Calculated properties

| Formula | Space group | Method | Volume per atom [Å3/atom] | experiment |
|---|---|---|---|---|
| Ra3CuBeO5 | No. 11 | DFT-r2SCAN | 19.2 | - |
| AgMnF3 | Pnma | DFT-r2SCAN | 13.4 | - |
| RaNiO2 | No. 63 | r2SCAN+rVV10 | 16.4 | - |
| L21 HoCu2In | - | DFT-r2SCAN | 17.6 | volume 17.77 Å³/atom (diffraction) |
| YScAl2N4 | No. 99 | PET-OMat-S (machine-learned potential) | 11.2 | - |
| Pd4Pt3Cu4 | No. 12 | DFT-r2SCAN | 13.9 | - |
| Tl3SeI | I4mm | r2SCAN+rVV10 | 32.1 | - |
| cesium hexafluorosilicate | No. 225 | DFT-PBEsol | 19.2 | volume 19.52 Å³/atom (diffraction) |